EuPd2Si2 (I4/mmm): theory against experiment

Lattice constant a: measured: 4.16 Å (50 K); 4.24 Å (300 K, powder X-ray diffraction) | calculated: RPBE 4.283 Å; PBE0 4.266 Å; r²SCAN 4.227 Å; r²SCANh 4.246 Å; rVV10 4.277 Å; PBE+D3 4.167 Å; LDA 4.124 Å; HSE06 4.271 Å; PBE 4.237 Å; revPBE 4.27 Å; BLYP 4.37 Å; r²SCAN+rVV10 4.206 Å; r²SCAN+D4 4.21 Å; PBEsol 4.163 Å
Highest zone-center phonon (calculated without LO-TO splitting): measured: 339 cm⁻¹ (tetragonal ThCr2Si2-type, single crystal, 300 K, Raman scattering) | calculated: vdW-DF2 312 cm⁻¹; r²SCANh 360 cm⁻¹; revPBE+D3 415 cm⁻¹; PBE0 380 cm⁻¹; PBEsol 374 cm⁻¹; PBEsol, harmonic, on the crystal relaxed again in that 378 cm⁻¹; HSEsol 353 cm⁻¹; PBE+D3 388 cm⁻¹; RPBE 336 cm⁻¹; r²SCAN+rVV10 367 cm⁻¹; HSE06 331 cm⁻¹; LDA 385 cm⁻¹; r²SCAN 353 cm⁻¹; PBE 354 cm⁻¹
Debye temperature: measured: 215 K (Mössbauer derived; crystalline, high temperature region, 151Eu Mössbauer) | calculated: r²SCAN 324 K
Lattice constant c: measured: 9.863 Å (300 K, powder X-ray diffraction); 9.88 Å (295 K, synchrotron powder X-ray diffraction) | calculated: revPBE 10.05 Å; HSE06 9.894 Å; r²SCAN+D3 9.907 Å; PBE0 9.884 Å; LDA 9.877 Å; LAK 9.975 Å; revPBE+D3 9.939 Å; rVV10 9.997 Å; r²SCAN 9.949 Å; PBEsol 9.95 Å; vdW-DF2 10.01 Å; PBE 10.02 Å; r²SCANh 9.9 Å; HSE06+D3 9.756 Å